Simulation summary

According to r²SCAN+rVV10, Hf2SbTe2 (space group R-3m) has a 450 nm reflectance of 39 %, a 550 nm reflectance of 36 %, a 633 nm reflectance of 31 % and a 650 nm reflectance of 30 %.

At the PBEsol level, the point defect $\mathrm{S_{Li}}$ (q = 0) (site 2 of 2) in triclinic lithium molybdenum sulfide (LiMoS$_2$) (space group P$\bar{1}$, No. 2) (pure-element reservoirs, 32-atom supercell) shows a defect formation enthalpy ΔH$_f$ of 3.24 eV.

At the r²SCAN+rVV10 level, monoclinic As$_2$TeS$_2$ (space group P2$_1$, No. 4) shows a V/N of 26.5 Å3/atom.

According to r2SCAN, Sc2FeIn8 (space group P4/mmm) has a density of states at the Fermi level of 0.41 per eV per atom.

According to r²SCAN+U, triclinic chromium zirconium oxide (CrZrO$_4$) (space group P1, No. 1) has an electron effective mass m* of 14.00 m0.

According to WC, the (010) orthorhombic Sr-Ag-Zn-In compound SrAgZn$_2$In surface (space group Imm2, No. 44) (film thickness 8.7 Å) has a density of states within about 0.2 eV of the Fermi energy of 0.485 states/eV per atom.

According to mTASK, calcite-type ScBO$_3$ has a computed E$_g$ of 5.86 eV.

According to r²SCAN+rVV10, cubic rubidium barium copper selenide (Rb$_6$Ba$_4$Cu$_{12}$Se$_{13}$) (space group Im$\bar{3}$, No. 204) has a splitting of the top two valence bands of 0.00 eV.

At the HSE06 level, the point defect $\mathrm{W_{Sb}}$ in wurtzite-derived Mg$_2$SbN$_3$ (remark: further charges may be stable) shows an ε(+/0) − E$_v$ of 2.66 eV and an E$_c$ − ε(+/0) of 0.04 eV.

At the r2SCAN level, BiMg2ScO6 (space group R3) (at 600 K) shows an a-axis phonon thermal conductivity κ$_{ph}$ of 4.3 W m⁻¹ K⁻¹, a κ$_L$ along b of 4.3 W m⁻¹ K⁻¹ and a c-axis phonon thermal conductivity k$_{ph}$ of 4.4 W m⁻¹ K⁻¹.

At the r2SCAN level, Pb2NdAl3O8 (space group Pn-3m) shows a Pugh's ratio B/G of 2.16, a longitudinal sound velocity of 5.43 km/s, a shear wave velocity of 2.91 km/s, a v$_m$ of 3.25 km/s, a Debye temp. of 387 K and a glass limit of κ$_{lat}$ of 1.0 W m⁻¹ K⁻¹.

According to r²SCAN+rVV10, orthorhombic cobalt telluride (Co$_2$Te) (space group Cmcm, No. 63) has an exfoliation energy per unit area of 27.5 meV/Å^2, an E$_{exfoliation}$ of 61 meV atom⁻¹, a Fermi-level DOS of the isolated layer of 0.65 per eV per atom, a monolayer WF of 4.58 eV and a net magnetisation M of the isolated layer of 3.14 μB per formula unit.

At the r2SCAN level, rhombohedral Hf-Ni-Al compound Hf$_2$NiAl$_3$ (space group R$\bar{3}$m, No. 166) shows a largest local moment of 0.39 μ_B, a magnetic polarization J of 0.00 T, a magnitude of the spin polarisation P at the Fermi energy of 0.00 % and an energy gain of the FM state over the most stable alternative spin configuration of -12 meV per magnetic atom.

At the r2SCAN level, Sr2AuZn2 (space group Amm2) shows an abs. cross section per particle volume (small sphere in water, 400–700 nm) of 32 μm²/μm³ and an abs. cross section per particle volume (small sphere in water, 700–1350 nm) of 7.0 μm²/μm³.

According to HSE06 fit to orders, infinite-layer CaCuO$_2$ (transition: Néel) has a T_N^MF (HSE06, energy mapping) of 774 K, a θ$_{CW}$ (HSE06, fit to magnetic configurations) of -905 K and a magnon bandwidth W from a fit to HSE06 energies of magnetic configurations of 400 meV.

At the r2SCAN level, LiGeNbO5 (space group Pnma) shows a C44 of 58.6 GPa, a C55 of 60.3 GPa and a C66 of 33.7 GPa.

At the r²SCAN+rVV10 level, monoclinic thallium iodide (TlI) (space group P2$_1$/m, No. 11) shows a length of lattice vector a of 4.602 angstrom, a b of 5.168 angstrom, a cell length c of 6.820 angstrom, a ρ$_{calc}$ of 7.205 g/cm3, an average distance from each atom to its closest neighbor of 3.317 angstrom and a mean bond length at the I site for 7-fold coordination of 3.570 angstrom. Experiment gives TlI (phase not stated) a density of 7.1 g/cm³ (one of two forms listed, form not named).

According to r²SCAN+rVV10, rhombohedral CdIn$_2$Ga$_2$P$_4$Se (space group R3m, No. 160) has a computed E$_g$ of 0.90 eV.

At the rVV10 level, As2SSe2 (space group P-1) shows a computed widest band gap in the vicinity of the Fermi level of 0.348 eV and a computed energy gap between occupied and unoccupied states of 0.348 eV. As measured, As2SSe2 (amorphous) has an optical gap of 1.62 eV (298 K, glass; edge at 15% transmission, 0.178 cm thick (absorption about 8 cm-1), optical transmission).

According to PET-OMat-S (machine-learned potential), D019 Fe$_3$Ga (-0.8% isotropic strain within the (10$\bar{1}$0) plane) has a minimum optical phonon frequency ω$_{min}$ at the Γ point (imaginary modes negative) of 123.8 cm⁻¹.

At the r²SCAN shifted to the HSE06 gap level, Gd3ZnAlS7 (space group P63) shows a long-wavelength index of refraction of 2.47, an electronic dielectric constant of 6.11, a 589 nm refractive index of 2.60, a Δn(λ → ∞) of 0.056, a birefringence Δn at 589 nm of 0.067 and a V$_d$ of 16.

At the r²SCAN with spin–orbit coupling level, orthorhombic titanium phosphide (TiP$_2$) (space group Pnma, No. 62) (remark: The undoped crystal's own electrons and holes change the coefficient by 10 μV/K or more up to 10²¹ per cm³ at 300 K, up to 10²¹ at 600 K and up to 10²¹ at 900 K, and the second set's often at heavier doping and lower temperature too. Those values, of which some even have their sign reversed, hang on the overlap, and on giving electrons and holes the same relaxation time. r2SCAN can close a real gap) shows an intrinsic Seebeck coefficient along the a axis at 600 K of -37 μV/K and an intrinsic Seebeck coefficient along the a axis at 900 K of -47 μV/K.

At the r2SCAN level, B diffusing interstitially in SiC (3C, charge state +3) (remark: this method missed its lab check) shows an energy barrier for migration in three dimensions of 2.91 eV.

According to r²SCAN+rVV10, triclinic C$_{13}$H$_{13}$FN$_2$OS (space group P$\bar{1}$, No. 2) has a Pugh's ratio B/G of 1.84, a longitudinal sound velocity of 3.58 km/s, a shear wave velocity of 2.01 km/s, a v$_m$ of 2.23 km/s, a Debye temp. of 305 K and a glass limit of κ$_{lat}$ of 0.89 W m⁻¹ K⁻¹.

According to MACE-MPA-0+D3(BJ) (machine-learned potential), the point defect $\mathrm{I_{Se}}$ in triclinic Zr$_3$S$_5$Se (space group P1, No. 1) (1/4 substitution) has a substitution energy of -0.35 eV.

At the r²SCAN+rVV10 level, As$_{19}$Si$_{18}$Se$_{45}$Te$_{18}$ glass (remark: a learned potential made the glass; this method failed its lab check; its conductivities tend to be low) shows a thermal conductivity at 100 K from Allen-Feldman theory of 0.120 W m⁻¹ K⁻¹, a thermal conductivity at 150 K from Allen-Feldman theory of 0.127 W m⁻¹ K⁻¹, a thermal conductivity at 200 K from Allen-Feldman theory of 0.131 W m⁻¹ K⁻¹, a thermal conductivity at 250 K from Allen-Feldman theory of 0.133 W m⁻¹ K⁻¹, a thermal conductivity at 400 K from Allen-Feldman theory of 0.136 W m⁻¹ K⁻¹ and a thermal conductivity at 500 K from Allen-Feldman theory of 0.137 W m⁻¹ K⁻¹.

According to r2SCAN, Mn3Pd12Pt (space group P4/mmm) has an absolute value of the spin moment μ$_S$ at the Mn site (SOC included) of 4.18 μ_B, an absolute value of the spin moment μ$_S$ at the Pd site (SOC included) of 0.23 μ_B, an absolute value of the spin moment μ$_S$ at the Pt site (SOC included) of 0.14 μ_B and a net spin magnetisation including spin-orbit coupling of 15.48 μB per formula unit.

According to r²SCAN+rVV10, tetragonal HgGe$_2$S$_4$ (space group I4/m, No. 87) has an E above hull of 79 meV atom⁻¹, an atomisation energy per atom of 3.29 eV atom⁻¹, a ρ$_{calc}$ of 4.20 g/cm3 and a formation energy with SOC of -0.250 eV atom⁻¹.

According to PET-MAD-S 1.6 (machine-learned potential), V4MoC4 (space group I4/m) has a minimum optical phonon frequency ω$_{min}$ at the Γ point (imaginary modes negative) of 87.53 cm⁻¹.

According to HSE06 with spin–orbit coupling, free carriers (electrons) in rhombohedral zirconium aluminum carbide (Zr$_3$Al$_4$C$_6$) (space group R$\bar{3}$m, No. 166) has a Seebeck coefficient at 600 K and a carrier concentration of 1e+18 cm⁻³ of -1 μV/K, a Seebeck coefficient at 600 K and a carrier concentration of 1e+19 cm⁻³ of -1 μV/K, a Seebeck coefficient at 600 K and a carrier concentration of 1e+20 cm⁻³ of -2 μV/K and a Seebeck coefficient at 600 K and a carrier concentration of 1e+21 cm⁻³ of -3 μV/K.

At the r²SCAN+rVV10 level, 29.9Al$_2$O$_3$–49.4BaO–20.8HfO$_2$ glass (mol%) (remark: a learned potential made the glass) shows an average Born dynamical charge of aluminum of 2.58 e, an average Born dynamical charge of barium of 2.66 e, an average Born dynamical charge of hafnium of 4.22 e and an average Born dynamical charge of oxygen of -2.07 e.

According to r2SCAN, cubic NaPF$_6$ (space group Fm$\bar{3}$m, No. 225) has a V/N of 14.6 Å3/atom. Experimentally, it has a volume of 13.79 Å³/atom (diffraction).